| Compound | Symmetry | System | Functional | Remark | Result | experiment |
|---|---|---|---|---|---|---|
| Bi2Te1.467Se1.533 | R-3m | random solid solution | hybrid DFT (HSE06) | - | theoretical band gap 0.73 eV | - |
| WC-type NbN | P-6m2 | calculated at 600 K | DFT (r2SCAN) | - | median mean free path (MFP) of heat-conducting phonons 150 nm; median phonon group velocity (heat-carrying modes) 4.9 km s⁻¹; median phonon scattering time for heat-carrying modes 28 ps | - |
| rhombohedral ScYSe3 | R3 | - | r2SCAN+rVV10 | without LO-TO splitting | highest phonon wavenumber at q = 0 (without LO–TO splitting) 281 cm⁻¹ | - |
| tetragonal AlYSc3N5 | I4mm | - | mTASK | - | directionally averaged hole effective mass (harmonic mean) 0.363 m₀ | - |
| monoclinic Al4Sc2Sr6O15 | C2 | antisite Al on the Sc sublattice | r2SCAN with HSE06 band edges | further charges may be stable | ZPL (e⁻ capture at q = +1) 4.73 eV; E_rel (e⁻ capture at q = +1) 1.36 eV; average vibrational quantum for electron capture by a centre of charge +1 60 meV; lower bound on the Huang–Rhys factor S for electron capture in charge state +1 22.7; classical barrier for nonradiative electron capture in the +1 charge state 2.11 eV; emission peak energy for radiative electron capture in charge state +1 3.38 eV | - |
| CuB4O7 | Cmcm | - | DFT (r2SCAN) | - | phonon cutoff frequency 1307 cm⁻¹; highest LO phonon frequency at Γ 1307 cm⁻¹; ⟨ω_ph⟩ 660 cm⁻¹; Debye temperature from the mean phonon frequency 1267 K; width of the largest phonon bandgap 0 cm⁻¹; vibrational energy at 0 K 122.8 meV per atom | - |
| PdSeO3 | Pnma | - | DFT (r2SCAN) | - | Pd 4d electron count per atom (filled states) 8.5; occupied Pd 4d band center relative to the valence band maximum -1.68 eV; Se 4p electron count per atom (filled states) 2.1; occupied Se 4p band center relative to the valence band maximum -5.74 eV; O 2p electron count per atom (filled states) 4.7; occupied O 2p band center relative to the valence band maximum -4.08 eV | - |
| forsterite (Mg2SiO4) | - | - | HSEsol | - | bulk elastic modulus 135 GPa | bulk modulus = 128 GPa (olivine, ambient-pressure elasticity measurements) |